formula & symmetry & system & lab value & theory & volume [Å³ per atom] \\
\hline
Au₂Ga₂SrZn & #164 & - & - & r2SCAN meta-GGA & 20.7 \\
CuO₆V₂ & #2 & - & - & r2SCAN+U+rVV10 & 11.3 \\
Ta7Mo & Cmmm & - & - & r2SCAN+rVV10 & 17.5 \\
GaIn₂Se₆Sn & #15 & - & - & r2SCAN+rVV10 & 27.2 \\
rhombohedral Bi₂Se₃ & - & [0001] axis strained uniaxially by -4.5% & unstrained Bi2Se3 (R-3m): volume = 28.38 Å³/atom (diffraction) & DFT-LDA & 26.7 \\
B₂BaRu₂ & #139 & - & - & r2SCAN meta-GGA & 18.1 \\
S₄SnY₂ & #12 & - & - & MACE-MPA-0 (machine-learned potential) & 27.0 \\
perovskite NaO₃W & - & - & volume = 11.41 Å³/atom (diffraction) & r2SCAN meta-GGA & 11.7 \\
AlWReO8 & P3m1 & - & - & r2SCAN+rVV10 & 14.2 \\
NPTi₂ & #166 & - & - & r2SCAN+rVV10 & 12.2 \\
Ba₂S₃Zn & #62 & - & volume = 26.74 Å³/atom (diffraction) & r2SCAN meta-GGA & 26.9 \\
B₅Ir₂Os₄ & #194 & - & - & r2SCAN meta-GGA & 10.8 \\
AgAl₄ & #139 & - & - & EAM (force field) & 16.6 \\
Br₂La₂Te & #166 & - & - & r2SCAN+rVV10 & 34.2 \\
S₂Sc₃ & #166 & [0001] axis strained uniaxially by +1.2% & - & r2SCAN meta-GGA & 19.7 \\
IrP₂Y & #119 & - & - & TM & 17.8 \\
Br₆KNiTl₂ & #14 & - & - & r2SCAN+U+rVV10 & 29.9 \\
Fe₆ScZn₆ & #71 & - & - & r2SCAN meta-GGA & 13.8 \\
CsRhS₂ & #166 & - & - & DFT (PBEsol) & 21.6 \\
ordered NiGe₀.₂₅Si₀.₇₅ & #11 & - & - & r2SCAN meta-GGA & 12.2 \\
Y4N & C2/c & - & - & DFT (PBEsol) & 26.8 \\
Al₂GeTe & #122 & - & - & HSE06+D3 & 25.7 \\
CoGa3 & Cmcm & - & CoGa3 (P42/mnm): volume = 15.60 Å³/atom (diffraction) & r2SCAN meta-GGA & 14.2 \\
Mo₂NiPt & #25 & under 6 GPa pressure & - & SevenNet-0 (machine-learned potential) & 14.2 \\